Computed values

We ran DFT-r2SCAN on the (211) surface of AcAlO3 (Pm-3m) and found that its surface energy per unit area is 1.55 J/m^2.

When substitutional In on the Al site in non-crystalline Al–Hf–O (25 at.% Al, 12.5 at.% Hf and 62.5 at.% O) (mean value for the sites sampled) is calculated with DFT-HSE06 (remark: this method failed its lab check; a learned potential made the glass; the carrier often lies away from the defect), the ε(+/0) − Ev is 0.90 eV and the donor ionization energy (+/0) is 4.83 eV.

We ran DFT-r2SCAN on Al6As5Sb (P3m1) and found that its calculated Eg^dir is 1.099 eV.

As measured, PdSi (Pnma) has a volume of 14.51 Å³/atom (diffraction). We ran PET-OMAD-S (machine-learned potential) on the palladium silicide PdSi (C2/m) and found that its mean atomic volume is 14.9 Å^3/atom.

When ScMgGa4 intermetallic (Immm) is calculated with DFT-r2SCAN, the EFG Vzz (Sc) is 1.62 ×10²¹ V/m², the EFG asymmetry parameter η at the Sc site is 0.36, the magnitude of the Sc quadrupole coupling constant is 8.64 MHz, the max. NQR freq. (Sc) is 1.83 MHz, the EFG Vzz (Mg) is 1.50 ×10²¹ V/m² and the EFG asymmetry parameter η at the Mg site is 0.31.

When CdHCl (P2_1/c) is calculated with r²SCAN + spin-orbit coupling, the valence-band spin splitting is 0.00 meV, the linear spin-splitting coefficient for holes is 0.00 eV Å, the CB spin splitting is 0.00 meV and the spin-splitting strength α in the conduction band is 0.00 eV Å.

We ran r²SCAN+rVV10 with HSE06 band edges on wolframite-type InTaO4(010) covered by Os(0001) and found that its n-type barrier height is 1.73 eV.

We ran DFT-r2SCAN on HfV5Mo6 intermetallic (Immm) and found that its N_5d(EF) of Hf in states/(eV·Hf atom) is 0.65, its N_3d(EF) of V in states/(eV·V atom) is 0.73 and its N_4d(EF) of Mo in states/(eV·Mo atom) is 0.67.